Calculations on BaBeNd2O5 (P2_1/c, monoclinic) with r2SCAN yield a mean Bader basin volume (Ba) of 21.1 Å³, a mean Bader basin volume (Nd) of 15.8 Å³, a mean Bader basin volume (Be) of 1.4 Å³ and a mean Bader basin volume (O) of 13.4 Å³. Calculations on IrRhY2 (Fm-3m, cubic) with r2SCAN yield a wavelength (dip in reflectance) of 390 nm and a reflectance (dip in reflectance) of 31 %. Calculations on Bi3CaRh (Amm2, orthorhombic) with r2SCAN+rVV10 yield a unscreened plasma energy of free electrons of 3.94 eV, a least unscreened plasma energy over polarisations of 3.59 eV, a lowest plasmon of 14.41 eV, a plasmonic quality −ε1/ε2 at 633 nm of 0.31, a sunlight absorbed by an opaque piece of 40 % and a daylight through a 10 nm film of 26 %. Calculations on Cl2CsCu (R-3m, rhombohedral) with HSE06 yield a calculated band gap of 4.87 eV. With r2SCAN+rVV10, we obtain for AcBi2CsLi2 (P-3m1, trigonal) a band centre from the valence band top (filled shells, Bi 6s) of -9.87 eV, an electrons per atom (filled shells, Bi 6p) of 4.3 and a band centre from the valence band top (filled shells, Bi 6p) of -1.30 eV. With r2SCAN, we obtain for Al2Ir3Y (P6/mmm, hexagonal) a unscreened plasma energy of free electrons of 4.80 eV, a least unscreened plasma energy over polarisations of 2.69 eV, a lowest plasmon of 10.48 eV, a plasmonic quality −ε1/ε2 at 633 nm of 0.29, a sunlight absorbed by an opaque piece of 36 % and a daylight through a 10 nm film of 25 %. Calculations on Hf2S3Se3Ta (Cm, monoclinic) (keeping the TaPt2S3Se3 lattice) with mBEEF yield a density of states within about 0.2 eV of the Fermi level of 0.292 states/eV per atom. Calculations on Cl6NaPuTl (P-31c, trigonal) with r2SCAN+rVV10 yield a site moments (Pu) of 3.87 μB. Calculations on AuScTe2 (P-42_1m, tetragonal) with r2SCAN+rVV10 yield a bulk over shear modulus of 2.21, a longitudinal sound speed of 3.40 km/s, a transverse sound speed of 1.81 km/s, a mean sound speed of 2.02 km/s, a Debye temperature of 204 K and a minimum lattice thermal conductivity of 0.45 W/(m K). Calculations on the Pt_i defect in a-HfO2 (arithmetic mean over sites) with HSE06 (remark: this method missed its lab check; a learned potential made the glass) yield a vertical level above valence band (charge +1 to +2) of 0.84 eV, a vertical level below conduction band (charge +1 to +2) of 4.78 eV, a vertical level above valence band (charge +1 to 0) of 3.83 eV, a vertical level below conduction band (charge +1 to 0) of 1.79 eV, a vertical level above valence band (charge 0 to +1) of 0.94 eV and a vertical level below conduction band (charge 0 to +1) of 4.68 eV. With SevenNet-0 (machine-learned potential), we obtain for BiPd8Si2 (C2/m, monoclinic) (remark: doubtful: it relaxed to a cell whose proportions differ from the given one's by over 8%) a formation energy of -0.51 eV per atom. Calculations on In2Sc3Te6 (C2/m, monoclinic) with r2SCAN+rVV10 yield a bulk modulus of 36 GPa. With HSE06, we obtain for U(C2O4)2·2H2O (C2/c, monoclinic) an electronic permittivity of 2.86, a refractive index of 1.69, a birefringence of 0.209, a reflectance below the gap of 0.066 and an electronic polarisability of 18.4 Å³ per formula unit. With r2SCAN+SOC, we obtain for BaSnSr (Pnma, orthorhombic) (remark: The undoped crystal's own electrons and holes change the coefficient by 10 μV/K or more up to 10¹⁹ per cm³ at 600 K and up to 10²⁰ at 900 K, and the second set's often at heavier doping and lower temperature too. Those values, of which some even have their sign reversed, hang on the gap, and on giving electrons and holes the same relaxation time. r2SCAN usually makes a gap too narrow. HSE06 gives these bands a gap of 0.33 eV) a undoped Seebeck coefficient (300 K) of -85 μV/K, a undoped Seebeck coefficient (600 K) of -73 μV/K and a undoped Seebeck coefficient (900 K) of -79 μV/K. With HSE06+SOC, we obtain for free carriers (electrons) in P-copper(I) tetrathiomolybdate a Seebeck coefficient at 300 K (doping 1e+18 per cm³) of -580 μV/K, a Seebeck coefficient at 300 K (doping 1e+19 per cm³) of -383 μV/K, a Seebeck coefficient at 300 K (doping 1e+20 per cm³) of -197 μV/K and a Seebeck coefficient at 300 K (doping 1e+21 per cm³) of -83 μV/K. With r2SCAN, we obtain for FeRuSi2Y2 (P-4m2, tetragonal) an electrons per atom (filled shells, Y 4d) of 2.1, a band centre from the Fermi level (filled shells, Y 4d) of -2.03 eV, an electrons per atom (filled shells, Fe 3d) of 6.7, a band centre from the Fermi level (filled shells, Fe 3d) of -2.78 eV, an electrons per atom (filled shells, Ru 4d) of 7.5 and a band centre from the Fermi level (filled shells, Ru 4d) of -2.63 eV. With r2SCAN+rVV10, we obtain for La2RuSe (P4mm, tetragonal) a permittivity at 633 nm (ε1) of -0.84 and a permittivity at 633 nm (ε2) of 12. Calculations on Mn3Fe5 (Pmm2) with r2SCAN yield a formation energy of 0.06 eV per atom. With HSE06, we obtain for a random alloy of GdDyO3 (Ia-3) (remark: 4f levels left out) a calculated band gap of 5.30 eV. With r2SCAN with HSE06 band edges, we obtain for 4H-SiC(0001) with a CoIn2 overlayer (remark: this method failed its lab check) an electron barrier of 1.12 eV and a hole barrier of 2.01 eV. With revPBE, we obtain for tetragonal Cr5Si3 a volume of 11.9 Å³ per atom. Experimentally, it has a volume of 12.18 Å³/atom (diffraction). Calculations on F6FeMg (P-1, triclinic) with HSE06 yield a calculated band gap of 2.24 eV. Calculations on CsAg2I3 (Pnma) with r2SCAN+rVV10 yield a vibrational free energy (50 K) of 9 meV/atom, a vibrational free energy (100 K) of -4 meV/atom, a vibrational free energy (200 K) of -46 meV/atom, a vibrational free energy (298 K) of -100 meV/atom, a vibrational free energy (600 K) of -310 meV/atom and a vibrational free energy (1000 K) of -649 meV/atom. With r2SCAN+U, we obtain for NiO2Se (Pm, monoclinic) (remark: metallic, and in good metals electrons carry most of the heat) a bulk over shear modulus of 1.96, a longitudinal sound speed of 4.15 km/s, a transverse sound speed of 2.29 km/s, a mean sound speed of 2.55 km/s, a Debye temperature of 320 K and a minimum lattice thermal conductivity of 0.86 W/(m K). Calculations on Ag2Au3Ba2 (Cmcm, orthorhombic) with r2SCAN yield a permittivity at 633 nm (ε1) of -4.8 and a permittivity at 633 nm (ε2) of 14. With r2SCAN, we obtain for Cs4Li4PoTe3 (I4mm, tetragonal) a volume of 36.2 Å³ per atom. Calculations on BeCd3Mg2Te6 (P3m1, trigonal) with PET-MAD-S 1.6 (machine-learned potential) yield a formation energy of -0.68 eV per atom. With r2SCAN+rVV10, we obtain for Bi5Sn2Sr4 (P2/m, monoclinic) a colour CIELAB (L*) of 76, a colour CIELAB (a*) of -1, a colour CIELAB (b*) of 3 and a colour CIELAB (C*) of 3. With r2SCAN, we obtain for Ir3WO8 (Immm) a net magnetic moment of 0.10 μB per atom. Calculations on IrO9Sc2Sr3 (P-3m1, trigonal) with r2SCAN yield a mean electron effective mass of 1.70 electron masses. With r2SCAN, we obtain for AlIn2Y6 (P-62m, hexagonal) a formation energy of -0.44 eV per atom. Calculations on zinc tungstate (ZnWO4) (P2/c, monoclinic) (uniaxial strain ∥ [001]: -1.2%) with DD-r2SCANH yield a calculated smallest direct gap of 5.087 eV.